| Crystal | Symmetry | System | Theory | Remark | Volume [Å³ per atom] | measured |
|---|---|---|---|---|---|---|
| barium platinum phosphide (Ba4PtP) | No. 10 | - | r2SCAN+rVV10 | - | 47.5 | - |
| Ba2AuN | Cmcm | - | r²SCAN | - | 27.4 | - |
| PuAgAsO | No. 129 | - | r²SCAN | - | 17.7 | - |
| Cs2TlP7 | Cc | - | r2SCAN+rVV10 | - | 30.9 | - |
| barium copper silicide (Ba2CuSi3) | No. 191 | - | r2SCAN+rVV10 | - | 24.9 | - |
| In4P2AsSb | No. 115 | - | LDA | - | 27.4 | - |
| BaMg2ZnSe4 | Cmcm | - | r2SCAN+rVV10 | - | 24.1 | - |
| Ta-Nb-Pt compound Ta2NbPt8 | No. 12 | - | r²SCAN | - | 15.9 | - |
| Ca2MnSb2 | Cmc21 | - | r2SCAN+rVV10 | - | 28.7 | - |
| Ga2SbAs | No. 160 | superlattice period 2 + 2 | PBEsol | - | 25.6 | - |
| MnAuNi | I4mm | - | PET-OMat-S (machine-learned potential) | not the ground state | 14.1 | - |
| Mg2GeSiN4 | Pc | - | r²SCAN | - | 11.2 | - |
| GeSc2Te4 | No. 119 | - | r²SCAN | - | 29.2 | - |
| W3S8O | No. 65 | at 6 GPa | GFN1-xTB (tight binding) | - | 25.0 | - |
| RaBi2O6 | P-31m | - | r²SCAN | - | 18.2 | - |
| HgGeSe | No. 31 | biaxially strained by +3.6% in the (001) plane | PBEsol | - | 26.4 | - |
| antiperovskite Ca3SnO | - | biaxially strained by -0.75% in the (111) plane | rev-vdW-DF2 | - | 22.2 | unstrained Ca3SnO (Pm-3m): volume = 22.59 Å³/atom (diffraction) |
| lithium gadolinium oxide (LiGdO2) | No. 62 | - | PBEsol | - | 12.7 | - |
| vanadium chromium aluminum boride (VCr2AlB4) | No. 47 | - | r²SCAN | - | 8.8 | - |
| scandium indium nitride (Sc4In3N7) | No. 160 | - | PBEsol | - | 11.7 | - |
| BaPdBiO6 | P312 | - | SevenNet-0 (machine-learned potential) | - | 17.0 | - |
| sodium terbium gold telluride (Na2TbAu2Te4) | No. 12 | - | r²SCAN | - | 29.7 | - |
| cadmium sulfide (CdS) | No. 186 | - | r2SCAN+rVV10 | - | 25.0 | CdS (F-43m): volume = 24.81 Å³/atom (diffraction) |
| Au-Cu-In compound Au6CuIn2 | No. 136 | - | PET-OMat-S (machine-learned potential) | - | 18.1 | - |
| Li2Cr2O7·2H2O | Cc | - | r²SCAN | - | 12.0 | - |
| magnesium nickel boride (MgNi2B2) | No. 139 | - | TM | - | 9.7 | - |
| palladium gold fluoride (PdAuF5) | No. 2 | - | r²SCAN | - | 15.1 | - |
| NbMoS2Se2 | P-6m2 | - | rVV10 | - | 20.6 | - |
| CsRbHfCl4Br2 | No. 119 | - | LDA | - | 28.3 | - |
| Ca2TiSnSi2O10 | No. 2 | - | HSE06 | - | 11.9 | - |
| K3Ca2SbO6 | No. 12 | - | r²SCAN | - | 15.1 | - |
| titanium molybdenum nitride (TiMoN2) | No. 149 | - | HSE06 | - | 9.6 | - |